Simulation summary

Calculations on ZrSe2 (P-3m1) with HSE06+D3 yield a calculated minimum direct band gap of 1.56 eV, a crystallographic density D_x of 5.81 g/cm^3 and a decomposition energy (negative if stable) of -86 meV/atom. Experimentally, it has a smallest direct gap of 1.61 eV and a density of 5.48 g/cm³ (hexagonal).
With r²SCAN+rVV10, we obtain for BaSrHf2O6 (Imm2) a cell volume per atom of 14.0 Å³ per atom.
Calculations on LiThIrSn (F-43m) with DFT-HSE06 yield a calculated electronic band gap of 1.42 eV.
Calculations on wurtzite AlN (P63mc) with HSE06@PBE yield a calculated electronic band gap of 5.53 eV. Experimentally, it has a band gap of 6.2 eV (2H, direct).
With DFT-r2SCAN, we obtain for fcc Cu (-0.75% equibiaxial strain in (001)) a ρ_0λ within the basal plane of 6.538 10⁻¹⁶ Ω m², a product of resistivity and electron mean free path along the c direction of 6.498 10⁻¹⁶ Ω m², a strain energy of 0.728 meV/atom and an average in-plane stress (σ_xx + σ_yy)/2 (tensile > 0) of -1.288 GPa.
Calculations on Li2Ga2Sn5 (C2221) with the learned potential PET-MAD, at its own relaxed structure and not DFT's yield a V_0 (MLIP-relaxed structure) of 27.45 Å³ per atom, a MLIP formation energy (MLIP-relaxed structures) of -0.113 eV atom⁻¹ and a MLIP energy above competing phases (MLIP-relaxed structures) of 86 meV/atom.
With revPBE+D3(BJ), we obtain for Rb2BrCl (P4/mmm) a cell volume per atom of 40.2 Å³ per atom.
With r²SCAN+rVV10, we obtain for CsRb2BiO4 (Pmn21) a magnetic moment of 0.00 μB/atom.